compound, space group, system, theory, remark, result, experiment
CmCrPo2O, C2/m, -, r²SCAN, -, states at the Fermi level per eV per atom of its element (Cm 6d) 0.085; states at the Fermi level per eV per atom of its element (Cm 5f) 0.056; states at the Fermi level per eV per atom of its element (Cr 3d) 0.43; states at the Fermi level per eV per atom of its element (Po 6p) 0.37; states at the Fermi level per eV per atom of its element (O 2p) 0.022, -
Sc3SiS2, Immm, -, TM, -, calculated band gap 0.00 eV, -
FeCoAl4O8, No. 216, -, HSE, not the ground state, largest spin moment on one atom 3.629 μB, -
amorphous 71.1SiO2-11.1Al2O3-17.8TiO2 (mol%), -, -, r²SCAN+rVV10, a learned potential made the glass, density 2.55 g/cm³, -
Yb2CuGe4O12, No. 2, -, r²SCAN, -, "sizes of spin moments (with spin-orbit coupling, Yb) 0.87 μB; sizes of spin moments (with spin-orbit coupling, Cu) 0.70 μB; net spin moment (with spin-orbit coupling) 0.83 μB per formula unit", -
Mg2Y3Ag, P4/mmm, -, optB88-vdW, -, density of states within about 0.2 eV of the Fermi level 1.037 states/eV per atom, -
Cu2GaAlTe4, No. 82, "temperature: 600, bands: hse06, carriers: electrons, doping: 19", "strained cells' levels (r²SCAN, without spin-orbit coupling)", -, electrons' deformation potential 4.0 eV, -
Ta2Co, No. 140, "uniaxial ε_[110] = +3%, ε⊥ = 0", mTASK, "doubtful: the average over energy may be far from the value at the Fermi level itself, and can even change the other way", density of states within about 0.2 eV of the Fermi level 0.818 states/eV per atom, -
Sc2Ru2Si2C, No. 12, -, r²SCAN, -, mean Bader charge (Sc) 1.64 e; mean Bader charge (Ru) -0.90 e; mean Bader charge (Si) -0.11 e; mean Bader charge (C) -1.25 e, -
L10 FePt, P4/mmm, -, r²SCAN-L, -, volume 14.0 Å³ per atom, volume = 13.70 Å³/atom (diffraction)
Zr3Pd4Bi2As2, No. 121, -, GGA-PBEsol, -, volume 21.7 Å³ per atom, -
ordered CaIn0.75Al0.25, No. 123, -, r²SCAN, -, mean Bader charge (Ca) 1.30 e; mean Bader charge (In) -1.29 e; mean Bader charge (Al) -1.31 e, -
YZn2, Imma, (031) surface, r²SCAN, perhaps lowered by a distortion, surface energy 1.33 J/m², -
Ni21In2P6, Fm-3m, -, r²SCAN, -, nearest neighbours (Ni–P) 2.14 Å; nearest neighbours (Ni–Ni) 2.36 Å; nearest neighbours (Ni–In) 2.57 Å, -
Ta3P6TeO24, No. 146, -, r²SCAN, without LO-TO splitting, highest zone-center phonon frequency 1205 cm⁻¹, -
LaRhGe2, Cmcm, -, r²SCAN, -, compliances at 0 K (S11) 8.29 1/TPa; compliances at 0 K (S22) 8.26 1/TPa; compliances at 0 K (S33) 8.93 1/TPa; compliances at 0 K (S12) -2.33 1/TPa; compliances at 0 K (S13) -1.90 1/TPa; compliances at 0 K (S23) -3.72 1/TPa, -
NaCmPo2, No. 166, -, r²SCAN+rVV10, -, electron density of states mass 1.3 m_e; effective density of conduction states at 300 K 3.8e+19 per cm³; distance to the next conduction band of its spin 0.01 eV; hole mass 0.60 m_e; hole density of states mass 0.94 m_e; effective density of valence states at 300 K 2.3e+19 per cm³, -
AgSnZnMnSe4, C2, spins up-up-down, HSE, -, net magnetic moment 0.17 μB per atom, -
Tl3Ce3PaS8, R-3m, -, r²SCAN+rVV10, -, "electrons per atom (filled shells, Tl 6s) 1.9; band centre from the valence band top (filled shells, Tl 6s) -5.45 eV; electrons per atom (filled shells, Tl 6p) 0.8; electrons per atom (filled shells, Ce 5d) 1.7; electrons per atom (filled shells, Ce 4f) 1.2; band centre from the valence band top (filled shells, Ce 4f) -0.56 eV", -
Tl6PoO6, R-3, -, r²SCAN, -, mean Bader charge (Tl) 0.67 e; mean Bader charge (Po) 2.91 e; mean Bader charge (O) -1.16 e, -
TaZnGaAl, No. 119, -, r²SCAN, -, unscreened plasma energy of free electrons 4.66 eV; lowest plasmon 17.01 eV; sunlight absorbed by an opaque piece 52 %; daylight through a 10 nm film 31 %; width of hyperbolic range 0.00 eV; mean interband ε2 from 800 to 2500 nm 15, -
MgHg2CdGe2Si2P8, No. 81, -, r²SCAN, -, electronic permittivity by r2SCAN 10.84, -
ZrTaFe2, P4/mmm, -, GGA-PBEsol, -, lowest optical phonon at the zone centre (negative if imaginary) 96.89 cm⁻¹, -
C2H4N2O4, No. 2, -, r²SCAN+rVV10, -, mean Bader basin volume (C) 6.2 Å³; mean Bader basin volume (H) 5.3 Å³; mean Bader basin volume (O) 14.8 Å³; mean Bader basin volume (N) 8.8 Å³, -
Sr2GaTaO6, I4/m, "(101) surface, ending in half a plane of Ga over O, from the bulk band edges", r²SCAN, -, surface ionization energy 5.06 eV, -
CsRbZnBr4, No. 11, -, r²SCAN + spin-orbit coupling, -, r2SCAN gap with the coupling 4.32 eV, -
LaVO2(IO3)4·H2O, No. 4, -, r²SCAN, -, nearest neighbours (H–O) 0.98 Å; nearest neighbours (V–O) 1.63 Å; nearest neighbours (I–O) 1.79 Å; nearest neighbours (La–O) 2.43 Å, -
rock salt BaO, No. 225, -, HSE, -, calculated least direct gap 3.32 eV, "smallest direct gap = 3.98 eV (NaCl type, single crystal, 2 K, direct gap at X point)"
Sr5As4(001) surface, No. 64, 2 Sr termination above As, r²SCAN+rVV10, -, outer atoms move out from slab middle (Sr) -0.22 Å, -
K2Sb2SSe3, No. 1, under 2 GPa, HSE, -, calculated band gap 1.68 eV, -
CaCrF4, No. 140, -, r²SCAN + spin-orbit coupling, -, magnetic anisotropy constant -0.44 MJ/m³; magnetic anisotropy energy -0.22 meV per magnetic atom; spin magnetisation 0.60 T, -
B33 HfPt, No. 63, "neutral Pt-on-Hf antisite, supercell of 24 atoms", HSE, -, density of states within about 0.4 eV of the Fermi level 0.413 states/eV per atom, -